Simulation summary

Crystal & Space group & Case & measured & Functional & Result \\
\hline
MnP-type PdGe & - & - & a = 5.782, b = 3.481, c = 6.259 Å (diffraction, on the paper's own axes) & vdW-DF2 & cell parameter a 6.108 Å; unit cell dimension b 3.740 Å; length of lattice vector c 6.595 Å \\
Sc$_2$AgGa$_3$ & #25 & P = 4 GPa & - & r2SCAN & cell parameter a 3.161 Å; unit cell dimension b 4.365 Å; length of lattice vector c 7.511 Å; crystal density 6.521 g/cm^3; average distance from each atom to its closest neighbor 2.634 Å; volume strain ε$_V$ -4.009 % \\
Pb$_2$CdSeTe$_2$ & #164 & - & - & HSE06 & cell parameter a 4.439 Å; length of lattice vector c 10.76 Å \\
CrB-type PrNi & - & - & a = 3.831, b = 10.543, c = 4.369 Å (diffraction, on the paper's own axes) & PBE0 & cell parameter a 3.764 Å; unit cell dimension b 10.790 Å; length of lattice vector c 4.402 Å \\
ordered In$_{0.5}$Al$_{0.5}$P & #115 & - & - & PBEsol & cell parameter a 4.008 Å; length of lattice vector c 5.665 Å; crystal density 3.718 g/cm^3; average distance from each atom to its closest neighbor 2.420 Å; shortest center-to-vertex distance in the P coordination polyhedron 2.385 Å; longest P–neighbour distance in the first coordination sphere 2.527 Å \\